Formula & Symmetry & Case & experiment & Functional & Remark & Net moment [μB per atom] \\
\hline
In4Mg4Ba5 & No. 87 & - & - & r²SCAN & - & 0.05 \\
Zr3BN5 & P-6 & - & - & r²SCAN & - & 0.00 \\
Zn16O15Se & No. 8 & - & - & B3LYP & - & 0.00 \\
Mn2Sr2OTe2F2 & No. 139 & cell parameters taken from Sr2Mn2OSe2F2 & - & r2SCAN+rVV10 & - & 0.00 \\
Mg9In2O12 & C2/m & - & - & r²SCAN & - & 0.00 \\
Ba2SrRuO6 & I4/m & -1.5% biaxial strain in the (001) plane, other dimensions held & - & SOGGA11 & not the ground state & 0.20 \\
monoclinic double perovskite CrSr2SbO6 & No. 12 & ↑↑↓ spin order & - & r²SCAN & - & 0.10 \\
In3NiCo2 & No. 139 & ordering with I4/mmm symmetry, 67% of pairs unlike & - & PBEsol & - & 0.22 \\
BiPtCr2O8 & Cmmm & - & - & r2SCAN+U & - & 0.42 \\
NiPtCo2Cu2 & No. 123 & biaxial ε_∥ = -1%, (001) plane & - & LDA & - & 0.65 \\
YbNaAs2O7 & No. 5 & - & - & r²SCAN & - & 0.09 \\
Na3Tl3PuBr8 & R-3m & - & - & r2SCAN+U & - & 0.00 \\
Ti2Li3KF12 & No. 167 & - & - & r²SCAN & - & 0.00 \\
VFeRu2 & Fm-3m & - & - & r²SCAN & - & 1.17 \\
CeSn3 & Pm-3m & - & - & r²SCAN & - & 0.26 \\
CrSbF6 & No. 148 & +1.5% shear deformation between [1-100] and [0001] & - & PBEsol & - & 0.38 \\
Tl2Mn2Cl7 & C2/m & - & - & r2SCAN+U+rVV10 & - & 0.00 \\
Mg3K2SiAs4 & No. 21 & - & - & r2SCAN+rVV10 & - & 0.00 \\
NiPtCoFe & No. 10 & biaxial ε_∥ = +1%, (100) plane & unstrained Fe0.25Co0.25Ni0.25Pt0.25 (alloy, Fm-3m): saturation moment per atom 1.456 μB (50 K, isothermal magnetization curve) & vdW-DF-C09 & - & 1.36 \\
AgSbTe & No. 62 & - & - & r2SCANh & - & 0.00 \\
sulvanite-type NbCu3S4 & - & - & - & r²SCAN & - & 0.00 \\
Co4Pd5In & P4/mmm & - & - & r²SCAN & - & 0.95 \\
RhYB2O6 & No. 14 & - & - & r²SCAN & - & 0.00 \\
MnPtF6 & R-3 & - & - & LDA & - & 0.00 \\